Q: What does MACE-MPA-0 (machine-learned potential) give for As3 Cs1 Cu2 Mg2 in Pmmm (external pressure of 0.5 GPa)?
A: The cell volume per atom is 24 Å^3/atom.

Q: What does r²SCAN give for Ag1 Bi1 O4 Zn1 in Imma?
A: The cell volume per atom is 14 Å^3/atom.

Task: estimate the r²SCAN result for Al10 Mg7 in R-3m.
Answer: cell volume per atom 20 Å^3/atom

Q: What does optPBE-vdW give for ordered Hf0.5Zr0.5Se5 in Amm2 ((001) biaxial strain, ε = -3.6%)?
A: The cell volume per atom is 26 Å^3/atom.

Task: estimate the GGA-PBEsol result for F1 H4 P1 in P-43m.
Answer: cell volume per atom 8 Å^3/atom

Task: estimate the r2SCAN+rVV10 result for HgSbAs in P3m1.
Answer: cell volume per atom 26 Å^3/atom

Q: What does SCAN give for Ag3 Pt1 in Pm-3m?
A: The cell volume per atom is 16 Å^3/atom.

Task: estimate the SCAN result for CsCl-type RhIn in Pm-3m.
Answer: cell volume per atom 16 Å^3/atom
In experiments on it, the volume is 16.32 Å³/atom (diffraction).

Task: estimate the r2SCAN+rVV10 result for Na2UGeSe4 in P2/m.
Answer: cell volume per atom 25 Å^3/atom

Q: What does r2SCAN+rVV10 give for Ac1 S6 U1 Zr1 in P-31c?
A: The cell volume per atom is 27 Å^3/atom.

Task: estimate the OFR2 result for ordered BeSe0.5Te0.5 in I-42d.
Answer: cell volume per atom 20 Å^3/atom

Q: What does MACE-MPA-0 (machine-learned potential) give for La1 O2 Y1 in R-3m?
A: The cell volume per atom is 21 Å^3/atom.

Q: What does r²SCAN give for Co3 Fe1 Mn1 Ni3 in Cccm?
A: The cell volume per atom is 11 Å^3/atom.

Task: estimate the HSE result for La2Zr2O7 in Fd-3m.
Answer: cell volume per atom 14 Å^3/atom
In experiments on it, the volume is 14.35 Å³/atom (diffraction).

Task: estimate the r²SCAN result for Hf4 Nb1 Ru5 in P4/mmm.
Answer: cell volume per atom 17 Å^3/atom

Q: What does PET-OMat-S (machine-learned potential) give for Sc3PdAg2 in P4/mmm?
A: The cell volume per atom is 20 Å^3/atom.

Q: What does r2SCAN+U give for Ac4 O11 Ti4 in Pm?
A: The cell volume per atom is 14 Å^3/atom.

Task: estimate the r²SCAN result for Ir1 N1 Ti3 in Cmcm.
Answer: cell volume per atom 13 Å^3/atom

Q: What does MACE-MPA-0 (machine-learned potential) give for Fe1 Pd3 Pt1 in Cm?
A: The cell volume per atom is 15 Å^3/atom.

Task: estimate the r²SCAN result for Al2 Hg1 Sb4 Si1 in I-4.
Answer: cell volume per atom 30 Å^3/atom

Q: What does r²SCAN give for Bi2Se3 in P21/m?
A: The cell volume per atom is 32 Å^3/atom.
In experiments on Bi2Se3 (R-3m), the volume is 28.38 Å³/atom (diffraction).

Task: estimate the LAK result for Be2 Ca1 P2 in P-3m1.
Answer: cell volume per atom 16 Å^3/atom

Q: What does r²SCAN give for Ge5 La8 Rh1 in I-4?
A: The cell volume per atom is 29 Å^3/atom.

Q: What does SevenNet-0 (machine-learned potential) give for Cu1 Ga1 O2 in Fdd2?
A: The cell volume per atom is 12 Å^3/atom.
In experiments on Cu1 Ga1 O2 (R-3m), the volume is 11.32 Å³/atom (diffraction).

Q: What does GGA-PBEsol give for Cd2 Cu1 Ga1 S4 in Pmn2_1?
A: The cell volume per atom is 21 Å^3/atom.

Task: estimate the r²SCAN result for Na3 P1 S4 in Pmn2_1.
Answer: cell volume per atom 26 Å^3/atom
Experiment gives Na3 P1 S4 (P-421c) a volume of 21.44 Å³/atom (300 K, diffraction).

Task: estimate the r²SCAN result for Al3 Au2 La2 in C2/m.
Answer: cell volume per atom 22 Å^3/atom

Q: What does r2SCAN+U give for fingerite (Cu11V6O26)?
A: The cell volume per atom is 11 Å^3/atom.
In experiments on Cu11V6O26 (P-1), the volume is 11.49 Å³/atom (diffraction).

Q: What does r²SCAN give for Mo1 N4 Ti2 Zr1 in R3m?
A: The cell volume per atom is 10 Å^3/atom.

Task: estimate the MACE-MPA-0 (machine-learned potential) result for Cr1 Mo1 N2 in P4/mmm.
Answer: cell volume per atom 10 Å^3/atom

Task: estimate the PBEsol+D3(BJ) result for Cd2 Mg1 Te3 in Pm.
Answer: cell volume per atom 33 Å^3/atom

Task: estimate the r²SCAN result for Al4 Cu1 Ga2 La1 in P4/mmm.
Answer: cell volume per atom 18 Å^3/atom